DFT results

At the G0W0@PBE level, 3C-GaP (on the r2SCAN structure) shows a computed direct gap Eg^dir of 2.65 eV. In experiments on GaP (F-43m), the smallest direct gap is 2.77 eV (298 K, spectroscopic ellipsometry).
At the HSE06 level, KNiCoCl6 in P312 shows a computed direct gap Eg^dir of 3.30 eV.
At the HSE06 level, Y4N2Te3 in C2/m shows a computed direct gap Eg^dir of 1.12 eV, a computed band gap in the presence of spin-orbit coupling of 1.07 eV and a computed minimum vertical band gap in the presence of SOC of 1.08 eV.
According to HSE06, YAlO3 in R-3c has a computed direct gap Eg^dir of 6.79 eV.
According to r2SCAN+U+rVV10, Co2ClF3 in P2/m has a computed direct gap Eg^dir of 2.06 eV.
At the SCAN level, Dy2S3 in Pnma (remark: 4f levels left out) shows a computed direct gap Eg^dir of 1.04 eV. In experiments on Dy2S3 (Pnma), the band gap is 1.77 eV (orthorhombic).
At the HSE06 level, orthorhombic BaNb2O6 in C2221 shows a computed direct gap Eg^dir of 4.64 eV, a density ρ of 5.60 g/cc and a decomposition energy ΔEd (compound minus competing phases) of 9 meV/atom. Measurements on it find a band gap of 3.77 eV (powder, diffuse reflectance). Measurements on BaNb2O6 (phase not stated) find a density of 5.44 g/cm³.
According to HSE06, La2FeInO6 in P21/c has a computed direct gap Eg^dir of 3.51 eV.